First-principles data

According to LDA, AgBS2 [No. 122] has an electron effective mass m* of 0.36 m_e.
At the PBEsol level, the IrCuLaGe2 (1 0 0) surface [No. 119] (film 8.3 angstroms in thickness) shows a surface energy γ of 1.2 J/m2.
At the PBEsol level, BaP2B2O7 [No. 166] shows a min. optical phonon freq. at Γ (imag. as negative) of 59.19 cm⁻¹, a one-third of the trace of the high-frequency dielectric tensor of 3.489, an isotropic average of the lattice thermal conductivity tensor at 300 K of 4.834 W m-1 K-1, a lattice thermal conductivity perpendicular to the c axis at 300 K of 6.556 W m-1 K-1, a lattice thermal conductivity κL along c at 300 K of 1.389 W m-1 K-1 and an isotopically pure lattice thermal conductivity κ_pure at 300 K, averaged over x, y and z of 4.843 W m-1 K-1.
At the r2SCAN+rVV10 with HSE06 band edges level, cubic CeO2(111) covered by tetragonal HfH2(101) (remark: this method failed a lab check: a barrier's change between two metals on one substrate) shows an n-type SBH of 0.69 eV and a p-type SBH of 2.78 eV.
According to r2SCAN+rVV10, Ba4SbAsO [No. 107] (remark: without LO-TO splitting) has a highest phonon wavenumber at q = 0 (without LO–TO splitting) of 258 cm⁻¹.
According to HSE06, an O-site vacancy in amorphous Y2O3 (⟨…⟩ over sites) (remark: this method failed its lab check; a learned potential made the glass) has an E(1+/2+) - E_VBM of 4.01 eV and an E_CBM - E(1+/2+) of 1.19 eV.
At the r2SCAN level, Cs3Li3As2 [R-3m] (remark: without LO-TO splitting) shows a highest phonon wavenumber at q = 0 (without LO–TO splitting) of 488 cm⁻¹.
According to r2SCAN, PtSi4P4 [No. 1] has a K of 106 GPa.
At the r2SCAN shifted to the HSE06 gap+SOC level, Sn2PbSrBr8 [No. 10] shows an index of refraction at 45° to the a-axis for a wavelength of 589 nm of 2.30, a nb(589 nm) of 2.30 and a RI at 589 nm (45° from the c axis) of 2.36.
At the r2SCAN+rVV10 with HSE06 band edges level, Cmcm CaPtO3(110) on I-42d CuGaS2(110) shows a valence band discontinuity ΔEv (positive if higher in the film) of -0.436 eV and a conduction band discontinuity ΔEc (positive if higher in the film) of 0.489 eV.
At the PBEsol level, TaHfN [No. 129] shows a V/N of 14 A^3/atom.
At the r2SCAN level, CuGeAsS [R3m] (at 300 K) shows a percentage ratio of third-order to harmonic forces under classical thermal sampling of 18, a percent of heat-carrying phonon scattering due to four-phonon processes of 14 and a Wigner coherence term as a percentage of total κL of 1.
According to r2SCAN+rVV10, monohydrocalcite (CaCO3·H2O) has a hull distance of 5 meV per atom, an energy of cohesion of 5.20 eV/atom and a mass density of 2.51 g/cm^3.
At the r2SCAN level, PdMgY2O6 [No. 148] shows an average QTAIM charge of Y of 2.24 e, an average QTAIM charge of Mg of 1.75 e, an average QTAIM charge of Pd of 1.48 e and an average QTAIM charge of O of -1.29 e.
At the r2SCAN level, the BaSeO3 (1 0 -1) surface [No. 11] (terminated by Se over 2 O, from the bulk band edges) shows a surface electron affinity χ of 1.7 eV.
According to r2SCAN, pyrostilpnite Ag3SbS3 has a one-dimensional r.m.s. amplitude of vibration of silver atoms at 0 K of 0.056 angstrom, a one-dimensional r.m.s. amplitude of vibration of antimony atoms at 0 K of 0.044 angstrom and a one-dimensional r.m.s. amplitude of vibration of sulfur atoms at 0 K of 0.057 angstrom.
According to r2SCAN+rVV10 with HSE06 band edges, monolayer phosphorene on ZrC(100) (remark: this method failed a lab check: a barrier's change between two contacts, against spectra) has an n-type SBH of 0.461 eV and a p-type SBH of 1.06 eV.
According to HSE06+SOC, the Ga0.875Al0.125As/AlP0.4375As0.5625 heterojunction (substrate: GaAs(001)) has a conduction band discontinuity ΔEc (positive if higher in the second layer) of -0.181 eV, a valence band discontinuity ΔEv (positive if higher in the first layer) of 0.655 eV, a calculated energy gap of the first layer of 1.439 eV and a calculated energy gap of the second layer of 1.914 eV.
According to r2SCAN, Nb5Ru6Au [Immm] has an absorptive part of the interband relative permittivity at 0.5 eV of 69, an absorptive part of the interband relative permittivity at 0.75 eV of 43, an absorptive part of the interband relative permittivity at 1 eV of 39, an absorptive part of the interband relative permittivity at 1.25 eV of 37, an absorptive part of the interband relative permittivity at 1.5 eV of 37 and an absorptive part of the interband relative permittivity at 2 eV of 39.
At the r2SCAN+rVV10 level, Ga3Hf6Ge6SiTe2 [No. 119] shows a mass density of 9.95 g/cm^3, an E_hull (compound itself excluded from the hull) of 35 meV per atom, an energy of cohesion of 5.23 eV/atom and an electronic density of states at the Fermi level N(EF) of 0.30 per eV per atom.
According to r2SCAN, Ru3CoCu6Al2 [Cm] has a net spin moment of 0.2 μ_B/atom.
At the HSE06, as a correction to r2SCAN+rVV10 level, the ZnBeAsI (0 1 0) surface [No. 9] (against: water) (remark: a learned potential puts a cut that couldn't be used 0.08 J/m² lower) shows a surface IP (HSE06) of 5.91 eV and an E_vac − EC (HSE06) of 3.12 eV.
According to r2SCAN+U, CuCaBaO3 [No. 12] has an average QTAIM atomic volume of Ba of 22.8 Å^3, an average QTAIM atomic volume of Ca of 11.8 Å^3, an average QTAIM atomic volume of Cu of 11.7 Å^3 and an average QTAIM atomic volume of O of 13.8 Å^3.
At the HSE06 level, a disordered solid solution of LaY0.75Ti0.25O3 [No. 62] shows a calculated band-gap energy of 2.5 eV.
At the r2SCAN level, ScFeRhIr [F-43m] shows a formation enthalpy of -0.6 eV/atom.
According to r2SCAN, BeCN2 [No. 122] (absolute temperature 600 K) has a phononic part of the thermal conductivity for heat flow along the crystallographic a axis of 8.0 W m-1 K-1, a lattice thermal conductivity along [010] of 8.0 W m-1 K-1 and a lattice thermal conductivity along the c axis of 13 W m-1 K-1.
At the r2SCAN+rVV10 level, AuSbSe2 [No. 166] shows a me* in the ab plane of 0.22 m_e and an electron effective mass along [001] of 0.29 m_e.
According to HSE06, a substitutional Si impurity at the La site next to a substitutional Hf impurity at the La site in hexagonal La2O3 [No. 164] (remark: the host may rearrange around Hf_La–Si_La(0); Hf_La–Si_La(-2) has rearranged away from the named sites; the host may rearrange around Hf_La–Si_La(-2)) has an E(2-/0) - E_VBM of 4.84 eV and an E_CBM - E(2-/0) of 0.46 eV.
At the r2SCAN level, Tb2O3 [No. 164] shows a V/N of 14 A^3/atom. Experimentally, Tb2O3 (C2/m) has a volume of 14.19 Å³/atom (diffraction).
At the PBEsol level, Cu4AgGa [Cmmm] shows an electronic DOS in a window of about ±0.2 eV centered on the Fermi energy of 0.298 states/eV per atom.
According to r2SCAN, V2Ba3O3S4 [No. 173] has a hull distance of 0.0 meV per atom, an energy of cohesion of 5.40 eV/atom and a mass density of 4.27 g/cm^3.
According to r2SCAN, La2PdPt4As3 [P-4m2] has a plasma frequency ωp of 3.50 eV, a r.m.s. Fermi speed of 4.33 ×10⁵ m/s, a ρλ of 18.0 ×10⁻¹⁶ Ω m², a lowest Drude plasma frequency of 1.95 eV, a maximum plasma frequency of 4.06 eV and a ρ × λ (best axis) of 13.4 ×10⁻¹⁶ Ω m².